Computed values

According to r²SCAN, La20Co8C12Te7 [Fm-3m] has a magnetic moment of 0.00 μ_B/atom. According to r2SCAN+rVV10, Ba4Bi2O [I4mm] has a magnetic moment of 0.00 μ_B/atom. According to r²SCAN, MnCo3 [Immm] has a magnetic moment of 2.27 μ_B/atom. As measured, Co0.75Mn0.25 (alloy, Fm-3m) has a saturation moment per atom of 0.5 μB (magnetisation). At the r2SCAN+rVV10 level, LaPuBr6 [R-3] shows a magnetic moment of 0.62 μ_B/atom. At the r²SCAN level, La2CeNiPt2Sn3 [Amm2] shows a magnetic moment of 0.00 μ_B/atom. According to HSE, the (001) V2MoGe6 surface [C222] (13.2 Å thick layer) has a magnetic moment of 0.51 μ_B/atom. At the r²SCAN level, Zr5Pb3 [P63/mcm] shows a magnetic moment of 0.00 μ_B/atom. At the r2SCAN+U level, V4Si4O13 [P-1] shows a magnetic moment of 0.00 μ_B/atom. According to r²SCAN, Mn2RuSn [Pmmn] has a magnetic moment of 0.00 μ_B/atom. According to r2SCAN+U, AgMnO2 [C2/m] has a magnetic moment of 0.00 μ_B/atom. According to r²SCAN, the (110) surface of Fe3Co2 [P4/mmm] (5.9 Å film) has a magnetic moment of 2.46 μ_B/atom. At the r²SCAN level, MnNi14Sb [P4/mmm] shows a magnetic moment of 0.76 μ_B/atom. At the r²SCAN level, BaGeIrO6 [P312] (remark: the magnetic order is undecided) shows a magnetic moment of 0.00 μ_B/atom. According to r²SCAN, Nb4Cr2Si5 [Ibam] has a magnetic moment of 0.00 μ_B/atom. At the r²SCAN level, NiPtZn [Cm] shows a magnetic moment of 0.21 μ_B/atom. At the r2SCAN+U level, MnO [I-4m2] shows a magnetic moment of 0.00 μ_B/atom. At the r2SCAN+rVV10 level, PbCdSiS4 [P2_12_12_1] shows a magnetic moment of 0.00 μ_B/atom. At the vdW-DF2 level, Cr2ZrS4 [C2/m] (opposite spins on successive (001) layers) shows a magnetic moment of 0.00 μ_B/atom. According to r²SCAN, ScTiRh [P4/nmm] has a magnetic moment of 0.22 μ_B/atom. At the r2SCAN+rVV10 level, KSi2As2 [Immm] shows a magnetic moment of 0.00 μ_B/atom. According to r2SCAN+rVV10, PtPdCo4 [F-43m] has a magnetic moment of 1.42 μ_B/atom. According to r²SCAN, MnFeCo3Ni2Pd [C2/c] has a magnetic moment of 1.74 μ_B/atom. According to HSE, USiSe [I4/mmm] has a magnetic moment of 0.68 μ_B/atom. According to PBEsol+SOC, Co2AlSi [P4/mmm] has a magnetic moment of 0.28 μ_B/atom.